Computed values

LiAg2VS4 [I-42m, no. 121] by r2SCAN -> r2SCAN-calculated gap in the absence of spin-orbit effects 0.55 eV
Ca3BiP [C2/c, no. 15] by r2SCAN -> r2SCAN-calculated gap in the absence of spin-orbit effects 1.39 eV
C7H6BFO2 [P-1, no. 2] by r2SCAN -> r2SCAN-calculated gap in the absence of spin-orbit effects 4.26 eV
Cs2(UO2)2(SO4)3 [P-421m] by r2SCAN -> r2SCAN-calculated gap in the absence of spin-orbit effects 2.49 eV
Cs3InP2 [P-1, no. 2] by r2SCAN -> r2SCAN-calculated gap in the absence of spin-orbit effects 1.14 eV
Lu3(SeO3)4F [P63, no. 173] by r2SCAN -> r2SCAN-calculated gap in the absence of spin-orbit effects 5.19 eV
SbClF3 [Pm, no. 6] by r2SCAN -> r2SCAN-calculated gap in the absence of spin-orbit effects 3.26 eV
MgTa2O6 [Pmn21] by r2SCAN -> r2SCAN-calculated gap in the absence of spin-orbit effects 3.63 eV; vs measured: MgTa2O6 (P42/mnm): optical gap 4.28 eV (at an unstated temperature, from the absorption edge in transmission, on a single crystal)
skutterudite Sn3Ir2Te3 [R-3] by r2SCAN -> r2SCAN-calculated gap in the absence of spin-orbit effects 0.79 eV
C2H7IN6 [Pna21, no. 33] by r2SCAN -> r2SCAN-calculated gap in the absence of spin-orbit effects 3.22 eV
RaSr5O6 [C2/m, no. 12] by r2SCAN -> r2SCAN-calculated gap in the absence of spin-orbit effects 3.32 eV
Rb2Hg2PdCl8 [C2/m, no. 12] by r2SCAN -> r2SCAN-calculated gap in the absence of spin-orbit effects 1.96 eV
Cs4BeH6 [Cm, no. 8] by r2SCAN -> r2SCAN-calculated gap in the absence of spin-orbit effects 3.45 eV
ordered Ba0.5Sr0.5S [R-3m, no. 166] by r2SCAN -> r2SCAN-calculated gap in the absence of spin-orbit effects 2.64 eV
C10H14ClN3O2 [Cc, no. 9] by r2SCAN -> r2SCAN-calculated gap in the absence of spin-orbit effects 2.81 eV
C7H5N5 [P21/m] by r2SCAN -> r2SCAN-calculated gap in the absence of spin-orbit effects 3.57 eV
B2 sodium hydride by r2SCAN -> r2SCAN-calculated gap in the absence of spin-orbit effects 1.60 eV
FeC6N6H4 [P21/c, no. 14] by r2SCAN -> r2SCAN-calculated gap in the absence of spin-orbit effects 4.85 eV
BaPb2(BO3)2 [P-3, no. 147] by r2SCAN -> r2SCAN-calculated gap in the absence of spin-orbit effects 3.53 eV
NaInOSe [Pmc21, no. 26] by r2SCAN -> r2SCAN-calculated gap in the absence of spin-orbit effects 2.13 eV
Na2CoGaO4 [R-3m] by r2SCAN -> r2SCAN-calculated gap in the absence of spin-orbit effects 1.92 eV
Fr3RbNa2Bi2 [P3m1, no. 156] by r2SCAN -> r2SCAN-calculated gap in the absence of spin-orbit effects 0.21 eV
Ti2OsPdSb2 [I-42d] by r2SCAN -> r2SCAN-calculated gap in the absence of spin-orbit effects 0.84 eV
Ag3Cl2F [Cmc21, no. 36] by r2SCAN -> r2SCAN-calculated gap in the absence of spin-orbit effects 1.04 eV